DFT (PBEsol) gives Al2PAs (P-4m2) (+1.5% biaxial strain in the (001) plane) a cell length a of 4.000 Å, a unit-cell parameter c of 5.483 Å, a ρ of 3.026 g/cm3, a nearest-neighbor distance averaged over all atoms of 2.411 Å, a d_min(P–first shell) of 2.397 Å and a maximum distance from P to its first-shell neighbors of 2.397 Å.
PBE+D3(BJ) predicts that I substituting for Se (next to 3 Sn) in SnPtSe4 (P-3m1) (1 in 16) has a cell length a of 3.820 Å, a unit-cell parameter c of 11.18 Å, an average bond length at the dopant site (3 nearest neighbors) of 3.042 Å and a volume change per atom of 4.488 %.
DFT (PBEsol) predicts that chalcopyrite-type LiPN₂ (external pressure of 5 GPa) has a cell length a of 4.476 Å, a unit-cell parameter c of 7.183 Å, a ρ of 3.043 g/cm3, a nearest-neighbor distance averaged over all atoms of 1.737 Å, a d_min(P–first shell) of 1.635 Å and a maximum distance from P to its first-shell neighbors of 1.635 Å. In experiments on LiPN2 (tetragonal, I-42d) at ambient pressure, a = 4.566, c = 7.145 Å.
DFT (PBEsol) predicts that diberyllium carbide (Fm-3m, No. 225) (-0.8% axial strain in the [111] direction) has a cell length a of 4.301 Å, a ρ of 2.507 g/cm3, a nearest-neighbor distance averaged over all atoms of 1.851 Å, a d_min(C–first shell) of 1.851 Å, a maximum distance from C to its first-shell neighbors of 1.866 Å and a mean transverse strain ε_trans of 0.093 %. When unstrained Be2C (Fm-3m) is measured, the density is 2.44 g/cm³ (given as specific gravity). When unstrained Be2C (fluorite type, Fm-3m) is measured, a = 4.342 Å.
DFT (PBEsol) predicts that hcp elemental lithium has a cell length a of 3.033 Å, a unit-cell parameter c of 5.079 Å, a ρ of 0.570 g/cm3 and a nearest-neighbor distance averaged over all atoms of 3.033 Å. In experiments on Li (P63/mmc), a = 3.103 Å (hcp, 78 K, X-ray diffraction) and the density is 0.544 g/cm³ (hcp, 78 K, X-ray diffraction).
DFT (PBEsol) predicts that B2 CoAl (Pm-3m) has a cell length a of 2.823 Å, a ρ of 6.344 g/cm3, a nearest-neighbor distance averaged over all atoms of 2.444 Å and an average nearest-neighbor distance around Co (CN = 8) of 2.444 Å. In experiments on it, a = 2.85 Å (CsCl type) and the density is 6.1 g/cm³.
DFT (PBEsol) gives wurtzite aluminium nitride (P6₃mc, No. 186) (external pressure of 5 GPa) a cell length a of 3.091 Å, a unit-cell parameter c of 4.939 Å, a ρ of 3.331 g/cm3, a nearest-neighbor distance averaged over all atoms of 1.877 Å, a d_min(Al–first shell) of 1.877 Å and a maximum distance from Al to its first-shell neighbors of 1.889 Å. Experiment gives AlN (P63mc) at ambient pressure a density of 3.3 g/cm³ (ceramic, AlN > 97%). Experiment gives AlN (wurtzite, P63mc) at ambient pressure a = 3.112 Å (300 K).
DFT (PBEsol) gives sodium zinc antimonide (P4/nmm, No. 129) (external pressure of 3 GPa) a cell length a of 4.301 Å, a unit-cell parameter c of 7.164 Å, a ρ of 5.267 g/cm3, a nearest-neighbor distance averaged over all atoms of 2.831 Å, a d_min(Sb–first shell) of 2.711 Å and a maximum distance from Sb to its first-shell neighbors of 2.711 Å. As measured, NaZnSb (tetragonal PbClF (Cu2Sb) type, P4/nmm) at ambient pressure has a = 4.42, c = 7.478 Å (single crystal, 173 K, single-crystal X-ray diffraction).
DFT (PBEsol) predicts that CoRuSi₂ (P4/mmm, No. 123) has a cell length a of 2.875 Å, a unit-cell parameter c of 5.524 Å, a ρ of 7.864 g/cm3 and a nearest-neighbor distance averaged over all atoms of 2.433 Å.
DFT (r2SCAN) gives NaNCO (R3m, No. 160) (external pressure of 4 GPa) a cell length a of 3.378 Å, a unit-cell parameter c of 15.02 Å, a ρ of 2.182 g/cm3, a nearest-neighbor distance averaged over all atoms of 1.482 Å, a d_min(N–first shell) of 1.181 Å and a maximum distance from N to its first-shell neighbors of 1.181 Å. In experiments on NaNCO (F5_1 type, R3m) at ambient pressure, the density is 1.937 g/cm³. In experiments on NaNCO (R3m) at ambient pressure, a = 3.576, c = 15.1 Å.
DFT (PBEsol) gives a lead-on-platinum substitution in Pd₂Pt (P-3m1, No. 164) (11.1% Pb doping) a cell length a of 2.768 Å, a unit-cell parameter c of 6.753 Å, an average bond length at the dopant site (12 nearest neighbors) of 2.798 Å and a volume change per atom of 1.843 %.
DFT (PBE) predicts that L12 La3In (Pm-3m) has a cell length a of 5.077 Å, a ρ of 6.743 g/cm3, a nearest-neighbor distance averaged over all atoms of 3.590 Å and a min. internuclear distance of 3.590 Å. When it is measured, a = 5.07 Å (L1_2).
DFT (r2SCAN) predicts that Pb (Fm-3m) has a cell length a of 5.001 Å, a ρ of 11.01 g/cm3, a nearest-neighbor distance averaged over all atoms of 3.536 Å and an average nearest-neighbor distance around Pb (CN = 12) of 3.536 Å. In experiments on Pb (Fm-3m), a = 4.949 Å (293 K) and the density is 11.37 g/cm³ (fcc, native lead).
DFT (PBEsol) predicts that zinc blende cadmium(II) selenide (F-43m, No. 216) has a cell length a of 6.090 Å, a ρ of 5.629 g/cm3, a nearest-neighbor distance averaged over all atoms of 2.637 Å and an average nearest-neighbor distance around Cd (CN = 4) of 2.637 Å. In the lab, it shows a = 6.05 Å (cubic, 300 K) and a density of 5.66 g/cm³ (zinc blende).
DFT (r2SCAN) gives zinc-blende CdTe (F-43m) a cell length a of 6.558 Å, a ρ of 5.653 g/cm3, a nearest-neighbor distance averaged over all atoms of 2.840 Å and a closest interatomic contact involving cadmium of 2.840 Å. Measurements on it find a = 6.47 Å (zincblende, 300 K) and a density of 5.854 g/cm³ (single crystal, 293 K).
DFT (PBE) gives a manganese-on-iron substitution in Fe₄LaP₁₂ (Im-3, No. 204) (12.5% Mn doping) a cell length a of 7.854 Å, an average bond length at the dopant site (6 nearest neighbors) of 2.334 Å and a volume change per atom of 1.056 %.
DFT (PBEsol) gives InSc₂N₃ (I4/mmm, No. 139) a cell length a of 3.196 Å, a unit-cell parameter c of 13.66 Å, a ρ of 5.872 g/cm3, a nearest-neighbor distance averaged over all atoms of 2.213 Å, a d_min(Sc–first shell) of 2.190 Å and a maximum distance from Sc to its first-shell neighbors of 2.297 Å.
DFT (PBEsol) gives ε-tantalum(III) nitride (P-62m, No. 189) (external pressure of 6 GPa) a cell length a of 5.148 Å, a unit-cell parameter c of 2.880 Å, a ρ of 14.69 g/cm3, a nearest-neighbor distance averaged over all atoms of 2.066 Å, a d_min(N–first shell) of 2.029 Å and a maximum distance from N to its first-shell neighbors of 2.140 Å. Measurements on TaN (hexagonal, P-62m) at ambient pressure find a density of 14.1 g/cm³ (directly measured, not X-ray density). Measurements on TaN (ε, hexagonal, P-62m) at ambient pressure find a = 5.191, c = 2.906 Å.
DFT (PBEsol) gives ordered ZnS₀.₅Te₀.₅ (R3m, No. 160) a cell length a of 4.047 Å, a unit-cell parameter c of 19.86 Å, a ρ of 5.137 g/cm3 and a nearest-neighbor distance averaged over all atoms of 2.400 Å.
PBE+U gives Tl₄Mn₅Li₃O₁₂ (C2/m, No. 12) a cell length a of 5.629 Å, a lattice constant b of 9.754 Å, a unit-cell parameter c of 10.96 Å and a cell angle beta (conventional cell) of 100.5 degrees.
DFT (PBEsol) predicts that AgScSe₂ (P-3m1, No. 164) (biaxially strained by +1.5% in the (0001) plane) has a cell length a of 3.914 Å, a unit-cell parameter c of 6.375 Å, a ρ of 6.100 g/cm3, a nearest-neighbor distance averaged over all atoms of 2.744 Å, a d_min(Sc–first shell) of 2.722 Å and a maximum distance from Sc to its first-shell neighbors of 2.722 Å. When unstrained AgScSe2 (orthorhombic, AgErSe2 type, P212121) is measured, the density is 5.33 g/cm³ (X-ray density).
DFT (PBEsol) gives Ga₅InP₂As₄ (P3m1, No. 156) a cell length a of 3.981 Å and a unit-cell parameter c of 19.80 Å.
DFT (PBEsol) gives ZnCd₂Se₃ (I-4m2, No. 119) a cell length a of 4.183 Å, a unit-cell parameter c of 17.96 Å, a ρ of 5.572 g/cm3 and a nearest-neighbor distance averaged over all atoms of 2.547 Å.
PBE+D3(BJ) predicts that Au2WS4 (P-42m) has a cell length a of 5.713 Å, a unit-cell parameter c of 5.150 Å, a ρ of 6.976 g/cm3, a nearest-neighbor distance averaged over all atoms of 2.330 Å and an avg. interlayer spacing of 5.150 Å.
DFT (r2SCAN) gives MgZn3O4 (Pm) a cell length a of 5.191 Å, a lattice constant b of 3.252 Å, a unit-cell parameter c of 5.617 Å, a ρ of 4.981 g/cm3, a nearest-neighbor distance averaged over all atoms of 1.968 Å and a cell angle beta (conventional cell) of 90.01 degrees.
DFT (PBEsol) predicts that Ba2SrIrO6 (Fm-3m) (remark: not the ground state) has a cell length a of 8.525 Å, a ρ of 6.973 g/cm3 and a nearest-neighbor distance averaged over all atoms of 2.181 Å.
DFT (PBEsol) predicts that AlBN2 (R3m) (+1.5% biaxial strain in the (0001) plane) has a cell length a of 2.886 Å, a unit-cell parameter c of 27.87 Å, a ρ of 3.260 g/cm3, a nearest-neighbor distance averaged over all atoms of 1.662 Å, a d_min(N–first shell) of 1.517 Å and a maximum distance from N to its first-shell neighbors of 1.884 Å.
DFT (PBEsol) predicts that In3Ga3As4Sb2 (Cm) has a cell length a of 15.80 Å, a lattice constant b of 4.256 Å, a unit-cell parameter c of 10.15 Å, a ρ of 5.552 g/cm3, a nearest-neighbor distance averaged over all atoms of 2.533 Å and a cell angle beta (conventional cell) of 105.9 degrees.
DFT (PBEsol) gives calcium carbodiimide (R-3m, No. 166) (external pressure of 6 GPa) a cell length a of 3.529 Å, a unit-cell parameter c of 14.71 Å, a ρ of 2.515 g/cm3, a nearest-neighbor distance averaged over all atoms of 1.516 Å, a d_min(C–first shell) of 1.229 Å and a maximum distance from C to its first-shell neighbors of 1.229 Å. In the lab, CaCN2 (F5_1 type, R-3m) at ambient pressure shows a = 3.68, c = 14.88 Å. In the lab, CaCN2 (trigonal, R-3m) at ambient pressure shows a density of 2.29 g/cm³ (293 K).
DFT (PBE) predicts that a nitrogen-on-oxygen substitution in tungstia (Pm-3m, No. 221) (1 out of 24) has a cell length a of 3.829 Å, an average bond length at the dopant site (2 nearest neighbors) of 1.930 Å and a volume change per atom of 0.598 %.
DFT (PBEsol) gives CdZn2S3 (I-4m2) a cell length a of 3.879 Å, a unit-cell parameter c of 16.71 Å, a ρ of 4.481 g/cm3 and a nearest-neighbor distance averaged over all atoms of 2.360 Å.
DFT (PBEsol) predicts that Föppl-structure dilithium peroxide (external pressure of 4.5 GPa) has a cell length a of 3.073 Å, a unit-cell parameter c of 7.425 Å, a ρ of 2.510 g/cm3, a nearest-neighbor distance averaged over all atoms of 1.767 Å, a d_min(Li–first shell) of 1.931 Å and a maximum distance from Li to its first-shell neighbors of 2.084 Å. Experiment gives LiO (P63/mmc) at ambient pressure a density of 2.31 g/cm³. Experiment gives LiO (P63/mmc) at ambient pressure a = 3.164, c = 7.724 Å (diffraction).